Simulation summary

Q: What does r2SCAN meta-GGA give for the Sc-Pt-Ga compound ScPt2Ga (space group P6_3/mmc, hexagonal)?
A: The mass per unit volume is 12.29 g cm⁻³, the E_compound − E_competing phases is 7 meV atom⁻¹, the atomisation energy per atom is 5.66 eV per atom and the DOS at the Fermi level is 0.59 per eV per atom.

Q: What does PBE0 give for Hf substituting for Ti in tetragonal PbTiO3 (space group P4mm) (1 in 6)?
A: The computed max. energy gap near EF is 3.852 eV and the computed E_LUMO − E_HOMO is 3.852 eV.

Q: What does r2SCAN meta-GGA give for ScPt2 (space group Fd-3m)?
A: The formation energy from the elements is -1.01 eV per atom.

Task: estimate the r2SCAN meta-GGA result for MgGeS3 (space group Cc).
Answer: mass per unit volume 2.86 g cm⁻³, E_compound − E_competing phases 64 meV atom⁻¹ and atomisation energy per atom 3.77 eV per atom

Q: What does PET-OMat-S (machine-learned potential) give for zinc-blende cadmium sulfide?
A: The average volume per atom is 26.1 Å³ per atom.
In experiments on CdS (F-43m), the volume is 24.81 Å³/atom (diffraction).

Task: estimate the LDA (VWN) result for CsCl-type nickel monoaluminide.
Answer: average DOS within approximately ±0.4 eV of the Fermi level 0.419 states/eV per atom

Task: estimate the r2SCAN+rVV10, averaged at 300 K result for SnAs2S (space group Pmn2_1, orthorhombic).
Answer: average effective mass of holes 0.25 m_e

Task: estimate the DFT (PBEsol) result for the Mg-Pt-Sn compound MgPt2Sn2 (space group P-4m2, tetragonal) (wavelength: 633, thickness: 10).
Answer: CIELAB chroma 19, solar absorptivity of a planar surface 26 %, light transmittance τv of a layer of thickness 10 nm under daylight illumination 41 %, width of the photon-energy range with indefinite permittivity 0.00 eV and difference in %R between polarizations (λ = 633 nm) 7 points

Q: What does the Bethe-Salpeter equation (on r2SCAN's bands) give for Be(OH)2 (space group P-3m1) (gap: G0W0)?
A: The BSE binding energy of the lowest singlet exciton is 0.891 eV, the splitting between the lowest singlet and the lowest bright exciton is 0.000 meV, the total oscillator strength of the lowest bright exciton is 4.36 per nm³, the f_osc (first bright exciton, optimal polarization) is 6.5 per nm³ and the singlet–triplet exchange splitting of the lowest exciton is 191.6 meV.

Q: What does r2SCAN+rVV10 give for TlCdCl3 (space group Pnma)?
A: The formation energy from the elements is -1.38 eV per atom.

Q: What does r2SCAN meta-GGA give for the rubidium thallium fluoride RbTlF4 (space group Pbcm, orthorhombic)?
A: The formation energy from the elements is -2.40 eV per atom.

Task: estimate the DFT (PBE) result for the lithium thallium indium fluoride LiTl2InF6 (space group Fm-3m, cubic).
Answer: lowest Γ-point phonon frequency excluding acoustic modes (imaginary reported as negative) 44.75 1/cm, relative permittivity εr (electronic contribution, averaged over directions) 3.073, n∞ (orientational average) 1.753 and ne − no 0.000

Task: estimate the r2SCAN meta-GGA result for the lutetium nickel germanide Lu2NiGe6 (space group Amm2, orthorhombic).
Answer: magnetic moment 0.00 μ_B/atom

Task: estimate the r2SCAN meta-GGA result for the Ba-Ca-Sn compound BaCaSn (space group F-43m, cubic).
Answer: formation energy from the elements -0.70 eV per atom

Q: What does DFT (PBE) give for the Pd-Ag-Ga compound Pd6AgGa3 (space group C2/m, monoclinic) (spin-unpolarized)?
A: The K0 is 138 GPa.

Task: estimate the PET-MAD-S 1.6+D3(BJ) (machine-learned potential) result for a two-dimensional crystal of zirconium tin selenide ZrSn3Se8 (space group P-3m1, trigonal) (2-layer stack).
Answer: cleavage energy Ecl 0.33 J m-2

Q: What does a learned potential, Reuss's bound at 300 K, on a structure that the potential relaxed and DFT didn't give for LaTeBr (space group Pnma)?
A: The Reuss bulk modulus at room temperature from a machine-learning interatomic potential is 58.7 GPa.

Q: What does HSE06 with spin-orbit coupling give for Hg3AsSe4Br (space group P6_3mc, hexagonal)?
A: The energy gap Eg from the HSE06 hybrid functional with spin–orbit interaction is 2.01 eV, the VB-edge spin splitting Δv from HSE06 is 73 meV, the conduction-band-edge spin splitting calculated with HSE06 is 1 meV, the ΔE_valley (VBM, HSE06) is 73 meV and the difference between the minimum direct gap and the fundamental gap (HSE06+SOC) is 0.15 eV.
In experiments on Hg3AsSe4Br (P63mc), the band gap is 2.1 eV (optical absorption).

Task: estimate the DFT (PBEsol) result for rubidium (Rb) (space group Im-3m, cubic) (ε_biax = +1.6% in the (001) plane) (remark: doubtful: the k-mesh, or the interpolation on it, may be too coarse).
Answer: mass per unit volume 1.645 g cm⁻³, avg. NN distance rNN 4.824 angstrom, d_min(Rb–first shell) 4.824 angstrom, maximum first-shell bond length around rubidium 4.824 angstrom and out-of-plane strain normal to (001) -3.419 %
As measured, unstrained Rb (bcc, Im-3m) has a density of 1532 kg/m³ (293 K).

Q: What does r2SCAN meta-GGA give for the lutetium aluminum fluoride LuAlF6 (space group Fm-3m, cubic)?
A: The mass per unit volume is 4.29 g cm⁻³, the E_compound − E_competing phases is 36 meV atom⁻¹ and the atomisation energy per atom is 5.72 eV per atom.

Q: What does DFT (PBE) give for AcPo (space group Fm-3m, cubic)?
A: The mass per unit volume is 8.96 g cm⁻³, the atomisation energy per atom is 4.21 eV per atom and the DOS at the Fermi level is 0.73 per eV per atom.

Q: What does PBEsol, from the optical spectrum give for the Mg-Cd compound Mg2Cd (space group I4/mmm, tetragonal) (wavelength: 633, thickness: 10)?
A: The plasma frequency ωp of the free electrons is 8.52 eV.

Q: What does r2SCAN meta-GGA give for the Hf-Pd compound Hf2Pd (space group I4/mmm, tetragonal) (ε_biax = -1% in the (001) plane)?
A: The lowest Γ-point phonon frequency excluding acoustic modes (imaginary reported as negative) is 112.3 1/cm.

Task: estimate the r2SCAN meta-GGA result for the lithium titanium tungsten oxide Li2TiWO6 (space group Pnn2, orthorhombic).
Answer: mass per unit volume 5.47 g cm⁻³, E_compound − E_competing phases 39 meV atom⁻¹ and atomisation energy per atom 5.94 eV per atom